Calculated properties

r²SCAN predicts that rhombohedral Ca2MgZn3 (space group R-3m) has a N_3d(EF) of Ca in states/(eV·Ca atom) of 0.81 and a N_3d(EF) of Zn in states/(eV·Zn atom) of 0.007.
r²SCAN gives monoclinic HfSi2O6 (space group C2/c) a c-axis hole effective mass of 1.9 m₀ and a hole effective mass along b of 3.4 m₀.
r²SCAN gives tetragonal Fe2RhCu (space group I4/mmm) an absorption cross section per particle volume (C_abs/V) for a small sphere immersed in water, 400 to 700 nm of 14 μm²/μm³ and an absorption cross section per particle volume (C_abs/V) for a small sphere immersed in water, 700 to 1350 nm of 4.6 μm²/μm³.
r²SCAN gives monoclinic K2Pb3F8 (space group C2/m) an electron effective mass along b of 0.64 m₀, a me* at 2° from [10−1] of 0.73 m₀ and a me* at 24° from the ab-plane normal of 0.90 m₀.
r2SCAN+U predicts that Mg19CoO20 (space group P4/mmm) has a site magnetic moment (max.) of 2.58 μ_B, a saturation magnetisation μ_0M_s of 0.00 T and an E(lowest non-FM order) − E(FM) of -61 meV per magnetic atom.
r²SCAN gives tetragonal ScZrFe2 (space group P4/mmm) a plasma energy of 4.97 eV, an rms Fermi velocity ⟨v_F²⟩^(1/2) of 3.81 ×10⁵ m/s, a ρ·λ of 8.55 ×10⁻¹⁶ Ω m², an ωp,min of 4.76 eV, a maximum plasma frequency of 5.08 eV and a resistivity–mean free path product along the best axis of 7.89 ×10⁻¹⁶ Ω m².
r²SCAN predicts that monoclinic NiPtP (space group P21/m) has a colour parameter L* of 75, an a* value of 4, a yellowness (b*) of 3 and a C* (CIELAB color) of 5.
r²SCAN gives tetragonal Ba2ZnGa3Al4 (space group P-4m2) a real part of the dielectric constant at a wavelength of 633 nm of 7.1 and an imaginary permittivity ε″ at 633 nm of 29.
r2SCAN+rVV10 gives TeO2 (space group Pmc21) an electron effective mass along the a axis of 0.44 m₀, an electron effective mass along b of 1.6 m₀ and a conduction-band effective mass along c of 5.3 m₀.
HSE06 gives L21 NbCo2Al (-1.5% strain applied along the [001] axis) a calculated electronic band gap of 0.00 eV.
r2SCAN+rVV10 predicts that orthorhombic LaPt (space group Cmcm) has a volume per atom of 24.9 Å³/atom.
r2SCAN+rVV10 gives tetragonal Cs3Ca2Br7 (space group I4/mmm) a m* of holes parallel to the (001) plane of 3.9 m₀ and a c-axis hole effective mass of 8.8 m₀.
r²SCAN gives hexagonal Co6GaGe (space group P-6m2) a site magnetic moment (max.) of 1.78 μ_B, a saturation magnetisation μ_0M_s of 1.23 T, a modulus of the electron spin polarization P(EF) of 53 % and an E(lowest non-FM order) − E(FM) of 21 meV per magnetic atom.
r²SCAN predicts that ZrCu4Al8 (space group I4/mmm) (remark: metallic, and in good metals electrons carry most of the heat) has a bulk modulus divided by modulus of rigidity of 1.80, a longitudinal speed of sound of 6.63 km s⁻¹, a transverse speed of sound of 3.74 km s⁻¹, a mean sound speed of 4.16 km s⁻¹, a Debye temperature (ΘD) of 509 K and an amorphous limit of the lattice thermal conductivity of 1.3 W/(m·K).
r2SCAN+rVV10 predicts that PbCu(SO4)(OH)2 (space group P21/m) has a valence band effective density of states Nv at 300 K of 1.4e+20 cm^-3, an energy separation to the next valence band of the same spin of 0.38 eV and a ΔE to VB top of opposite spin of 0.59 eV.
Experiment gives KTaO3 (Pm-3m) a volume of 12.69 Å³/atom (298 K, diffraction). r²SCAN gives cubic KTaO3 a volume per atom of 12.7 Å³/atom.